Simulation summary

formula & symmetry & system & functional & remark & result & experimental value \\
\hline
Cd2OSe & I-42d, #122 & Se vacancy & DD-RSH-CAM & further charges may be stable & E(+2/+1) - E_VBM 1.10 eV; E_CBM - E(+2/+1) 0.03 eV; E(+1/0) - E_VBM 1.14 eV; E_CBM - E(+1/0) 0.00 eV & - \\
Zr8MnRu3O2 (zirconium manganese ruthenium oxide) & R-3m, #166 & double counting: fixed, bands: pbesol, kelvin: 600 & PBEsol+DMFT at 600 K with a fixed double counting & - & magnetic-ion PDOS normalized to the total DOS at the poorer DMFT gap edge (0 when the gap is absent or determined by a wide band) 0.00 % & - \\
Y4TiO4Se4 & C2/m & - & HSE06 hybrid DFT & - & calculated smallest valence-to-conduction band separation at the same k-point 1.30 eV; calculated electronic band gap Eg with SOC included 1.18 eV & band gap 0.32 eV (polycrystal, transport gap) \\
Cd2Hg2S3Se & Pm, #6 & -2.25% biaxial strain in the (010) plane, other dimensions held & HSE06 hybrid DFT & - & calculated band-gap energy 1.06 eV & - \\
Hf3VTe8 (hafnium vanadium telluride) & R-3m, #166 & - & r2SCAN+rVV10 & - & calculated band-gap energy 0.00 eV & - \\
Sc2MgO4 (scandium magnesium oxide) & R3m, #160 & - & GGA-PBEsol & - & min. optical phonon freq. at Γ (imag. as negative) 109.6 cm-1; ε∞ (isotropic average) 4.139; isotropically averaged refractive index n(λ → ∞) 2.034; birefringence (ne − no) -0.064 & - \\
Ag2TiF6 (silver hexafluorotitanate) & P-31m, #162 & - & GGA-PBEsol & - & atomic volume 14.3 Å3/atom & - \\
BaSr2CaZn & P4/mmm & - & r2SCAN meta-GGA & - & elastic constant C11 34.9 GPa; elastic constant C12 5.7 GPa; elastic constant C13 7.5 GPa; elastic constant C33 32.6 GPa; elastic constant C44 8.8 GPa; elastic constant C66 7.5 GPa & - \\